DFT results

hexagonal tungsten silicide [P6₃/mmc, No. 194], non-spin-polarized; r2SCAN meta-GGA; volume per atom: 13.0 A^3/atom; vs measured: WSi2 (I4/mmm): volume = 13.48 Å³/atom (diffraction)
InSn [P4/mmm]; DFT (PBEsol); volume per atom: 26.1 A^3/atom
cubic CaP₆ [Pm3̄m, No. 221]; r2SCAN meta-GGA; volume per atom: 27.4 A^3/atom
trigonal TiVAs₂ [P3̄m1, No. 164], non-spin-polarized; r2SCAN meta-GGA; volume per atom: 16.6 A^3/atom
trigonal aluminium orthophosphate [P3₁21, No. 152], under an applied pressure of 15 GPa; DFT (PBE); volume per atom: 10.4 A^3/atom; vs measured: AlPO4 (P-43n) at ambient pressure: volume = 20.62 Å³/atom (295 K, diffraction)
trigonal CsBi(SeO₄)₂ [P3̄, No. 147]; r2SCAN meta-GGA; volume per atom: 19.1 A^3/atom
tetragonal Fe₂CoAs [P4/mmm, No. 123]; r2SCAN meta-GGA; volume per atom: 12.5 A^3/atom
diamond cubic Si [Fd-3m], at 6 GPa; DFT (PBE); volume per atom: 19.3 A^3/atom; vs measured: Si (Fd-3m) at ambient pressure: volume = 20.02 Å³/atom (298 K, diffraction)
RbVF6 [R-3m]; DFT (PBE); volume per atom: 17.2 A^3/atom
SrHfTa2O8 [P2/c]; HSE06 hybrid DFT; volume per atom: 13.1 A^3/atom
tetragonal LiSr₂TcO₆ [I4/m, No. 87]; DFT (PBE); volume per atom: 12.4 A^3/atom
hexagonal K₂NaSb [P6₃mc, No. 186]; PET-OMAD-S (machine-learned potential); volume per atom: 37.9 A^3/atom
rhombohedral NiPd₂Cu [R3̄m, No. 166]; r2SCAN meta-GGA; volume per atom: 13.3 A^3/atom
cubic BaPb₃ [Pm3̄m, No. 221]; r2SCAN meta-GGA; volume per atom: 33.4 A^3/atom
ZrSiO4 [I41/amd]; DFT (PBEsol); volume per atom: 10.9 A^3/atom; vs measured: volume = 10.90 Å³/atom (diffraction)
tetragonal Co₉In₂Ga₈ [I4/mmm, No. 139]; r2SCAN meta-GGA; volume per atom: 12.7 A^3/atom
cubic MoZn₃ [Pm3̄m, No. 221]; r2SCAN meta-GGA; volume per atom: 14.0 A^3/atom
orthorhombic AgBaGdTe₃ [Cmcm, No. 63]; r2SCAN+rVV10; volume per atom: 32.4 A^3/atom
orthorhombic PbBiO₂Cl [Cmcm, No. 63]; r2SCAN meta-GGA; volume per atom: 19.7 A^3/atom; vs measured: volume = 19.49 Å³/atom (diffraction)
tetragonal lanthanum aluminum germanide [P4/nmm, No. 129]; r2SCAN meta-GGA; volume per atom: 23.0 A^3/atom; vs measured: LaAlGe (I41md): volume = 23.23 Å³/atom (diffraction)
tetragonal Tl₂Pb₅F₁₂ [I4/mmm, No. 139]; r2SCAN+rVV10; volume per atom: 18.0 A^3/atom
monoclinic ordered Cs₁.₅Li₀.₅AgBi [C2/m, No. 12]; r2SCAN+rVV10; volume per atom: 38.2 A^3/atom
cubic sodium monoxide [Fm3̄m, No. 225]; DFT (PBE); volume per atom: 14.6 A^3/atom; vs measured: volume = 14.25 Å³/atom (diffraction)
Hf2Ge [I4/mcm], -2.4% biaxial strain in the (001) plane; BLYP; volume per atom: 19.6 A^3/atom
rhombohedral Na₂WBr₆ [R3̄, No. 148]; r2SCAN+rVV10; volume per atom: 28.5 A^3/atom
rhombohedral ordered In₀.₂₅Ga₀.₂₅Al₀.₅Sb [R3m, No. 160]; r2SCAN+rVV10; volume per atom: 30.3 A^3/atom
half-Heusler YNiBi [F-43m]; PET-OMAD-S (machine-learned potential); volume per atom: 21.8 A^3/atom
rhombohedral Dy₂CBr₂ [R3̄m, No. 166]; optB86b-vdW; volume per atom: 23.4 A^3/atom
cubic KTl₂Bi [Fm3̄m, No. 225]; r2SCAN+rVV10; volume per atom: 32.0 A^3/atom
tetragonal U₂VN₄ [I4/mmm, No. 139]; r2SCAN meta-GGA; volume per atom: 12.3 A^3/atom
triclinic H₈Si₇O₃F₆ [P1, No. 1]; r2SCAN+rVV10; volume per atom: 14.6 A^3/atom
Th2Ru3Ir3B4 [Imm2]; BEEF-vdW; volume per atom: 13.9 A^3/atom